When Mg2Al in Cmcm is calculated with DFT-PBEsol, the volume is 20.1 Å^3/atom.
When Pt$_5$Ga$_3$ in No. 65 is calculated with DFT-r2SCAN, the platinum 5d occupation number per atom is 9.0, the occupied Pt 5d band center relative to the Fermi level is -3.91 eV, the gallium 4s occupation number per atom is 1.1, the occupied Ga 4s band center relative to the Fermi level is -7.93 eV, the gallium 4p occupation number per atom is 2.2 and the occupied Ga 4p band center relative to the Fermi level is -5.27 eV.
When LiLuS2 in I41/amd is calculated with PET-MAD-S 1.6+D3(BJ) (machine-learned potential), the volume is 19.0 Å^3/atom.
We ran DFT-r2SCAN on ordered ScSe$_{0.75}$S$_{0.25}$ in No. 221 and found that its volumetric mass density is 4.72 g/cm3, its ΔE vs. competing phases is 67 meV/atom, its E$_{coh}$ is 5.18 eV atom⁻¹ and its D(E$_F$) is 0.58 per eV per atom.
We ran DFT-r2SCAN on amorphous Fe$_{65}$B$_{29}$P$_6$ (at.%) (remark: a learned potential made the glass) and found that its gravimetric density is 6.967 g/cm3, its mean coordination number (MCN) is 11.735, its average nearest-neighbor bond length is 2.402 Å and its formation energy per atom is -0.066 eV atom⁻¹.
When Ba$_2$CoSbO$_6$ in No. 139 (evaluated at temperature T = 300 K) is calculated with r²SCAN+U, the cutoff frequency for 50% of the phonon heat transport in 100 nm grains is 99 1/cm and the cutoff frequency for 90% of the phonon heat transport in 100 nm grains is 296 1/cm.
We ran r²SCAN+rVV10 with HSE06 band edges on a sulfur-on-zinc antisite (S$_\text{Zn}$) in ordered ZnTe$_{0.8}$S$_{0.2}$ in No. 44 (position 2a, x/a = 0, y/b = 0, z/c = 0) (remark: further charges may be stable) and found that its acceptor ionization energy (-1/0) is 1.09 eV, its charge-state transition level (-1/0) under the CBM is 0.87 eV, its charge-state transition level (-2/-1) referenced to the VBM is 1.16 eV and its charge-state transition level (-2/-1) under the CBM is 0.81 eV.
When the (10-10) surface of Cs2S2O6 in P63mc (ending in half a plane of Cs over O, from the bulk band edges) is calculated with DFT-HSE06, the surface ionization energy is 6.59 eV.
We ran DFT-r2SCAN on MgV2Ni9 in P4/mmm and found that its 450 nm reflectance is 69 %, its 550 nm reflectance is 70 %, its 633 nm reflectance is 70 % and its 650 nm reflectance is 70 %.
When KLaTi$_2$O$_6$ in No. 38 is calculated with SevenNet-0 (machine-learned potential), the heat of formation is -3.09 eV atom⁻¹.
When electrons in AgZnAsO$_4$ in No. 82 is calculated with HSE06+SOC, the S (600 K, doping 1e+18 cm⁻³) is -456 uV/K, the S (600 K, doping 1e+19 cm⁻³) is -262 uV/K and the S (600 K, doping 1e+20 cm⁻³) is -99 uV/K.
We ran DFT-r2SCAN on In$_2$MoO$_6$ in No. 136 and found that its static relative permittivity is 39.1.
When orthorhombic Sb$_2$Se$_3$ is calculated with r²SCAN+rVV10, the root-mean-square displacement of antimony atoms along a at 298 K is 0.131 Å, the rms displacement of Sb along the b axis at 298 K is 0.121 Å, the root-mean-square displacement of antimony along the c axis at 298 K is 0.144 Å, the root-mean-square displacement of selenium atoms along a at 298 K is 0.124 Å, the rms displacement of Se along the b axis at 298 K is 0.114 Å and the root-mean-square displacement of selenium along the c axis at 298 K is 0.121 Å.
Measurements on GdFeO3 (Pnma) find a volume of 11.50 Å³/atom (diffraction). When gadolinium orthoferrite perovskite is calculated with DFT-PBE, the volume is 11.7 Å^3/atom.
We ran TM on TaPt$_6$Pb in No. 123 and found that its calculated energy band gap is 0.00 eV.
When amorphous In$_2$O$_3$–HfO$_2$–ZnO–SnO$_2$ (33.3 mol% In$_2$O$_3$, 32 mol% HfO$_2$, 18.7 mol% ZnO, 16 mol% SnO$_2$) is calculated with r²SCAN+rVV10 (remark: a learned potential made the glass; this method failed its lab check; its conductivities tend to be low), the vibrational thermal conductivity at 600 K in the Allen–Feldman model is 0.902 W m-1 K-1.
When BiSe$_2$ in No. 12 is calculated with r²SCAN+SOC, the valence-band spin splitting is 0.00 meV, the k-linear spin-splitting coefficient of the valence band is 0.00 eV Å, the conduction-band spin splitting Δ$_c$ is 0.00 meV and the spin-splitting strength α in the conduction band is 0.00 eV Å.
We ran DFT-r2SCAN on Zr$_5$Rh$_4$Zn in No. 123 and found that its ε$_2$^inter(0.5 eV) is 70, its ε$_2$^inter(0.75 eV) is 40, its ε$_2$^inter(1 eV) is 33, its ε$_2$^inter(1.25 eV) is 28, its ε$_2$^inter(1.5 eV) is 23 and its ε$_2$^inter(2 eV) is 15.
We ran DFT-r2SCAN on Ag$_3$Ga$_2$Sn in No. 63 and found that its volume is 19.4 Å^3/atom.
We ran PBEsol+D3(BJ) on GeS$_2$ in No. 137 (pressure: 1 GPa) (remark: doubtful: it relaxed to a cell whose proportions differ from the given one's by over 8%) and found that its m$_h$* (harmonic average over directions) is 1.153 m_e.
When SrLaPt in No. 59 is calculated with r²SCAN+rVV10, the σ$_{abs}$/V for a small spherical nanoparticle in water at λ = 400–700 nm is 40 μm²/μm³ and the σ$_{abs}$/V for a small spherical nanoparticle in water at λ = 700–1350 nm is 6.3 μm²/μm³.
We ran r²SCAN+rVV10 on AgGa$_5$Te$_8$ in No. 111 and found that its EFG V$_{zz}$ (Ag) is -2.19 ×10²¹ V/m² and its electric field gradient asymmetry η at the silver nucleus is 0.00.
When KCu$_7$S$_4$ in No. 1 is calculated with DFT-r2SCAN, the electron effective mass at 21° from the normal to the ab plane is 0.28 m_e, the electron mass 21° off the [1$\bar{1}$0] direction is 0.41 m_e and the electron m* at 19° relative to the a axis is 0.60 m_e.
When KLaS2 in P63/mmc is calculated with r²SCAN+D3(BJ)-ATM, the lowest ω$_{opt}$(Γ) (< 0 if imaginary) is 38.79 1/cm, the one-third of the trace of the high-frequency dielectric tensor is 4.380, the polarization-averaged long-wavelength refractive index is 2.093 and the n$_e$ − n$_o$ is -0.253.
We ran DFT-HSE06 on C$_4$H$_6$NiS$_6$ in No. 14 and found that its calculated energy band gap is 1.95 eV.
When Li2TaVS4 in P-6m2 is calculated with DFT-r2SCAN, the g(E$_F$) is 0.087 per eV per atom.
We ran DFT-r2SCAN on an AcAl$_2$(112) slab in No. 141 and found that its E$_{surf}$ is 0.93 J m-2.
When Mg2CuN2 in C2/m is calculated with PBEsol+DMFT, the largest long-lived d-shell local moment in the paramagnetic state is 0.000 Bohr magnetons and the maximum instantaneous local moment of a d shell is 0.484 Bohr magnetons.
When PaAs$_2$ in No. 129 is calculated with rev-vdW-DF2, the calculated energy band gap is 0.00 eV.
When a carbon-on-phosphorus substitution (C$_\text{P}$) in monoclinic ZnP$_2$ (Wyckoff site 4e at 0.08, 0.74, 0.89, growth conditions giving the lowest defect formation energy) is calculated with r²SCAN with HSE06 band edges, the formation energy with the Fermi level at midgap is 1.54 eV.
When Hf2MoCo in P4/mmm is calculated with DFT-r2SCAN, the modulus of the Co atomic spin moment with SO coupling is 1.27 Bohr magnetons.
We ran DFT-r2SCAN on SrAl$_2$Si$_2$ in No. 62 and found that its partial DOS of Sr 4d states at E$_F$ per eV and Sr atom is 0.035, its partial DOS of Al 3p states at E$_F$ per eV and Al atom is 0.015 and its partial DOS of Si 3p states at E$_F$ per eV and Si atom is 0.090.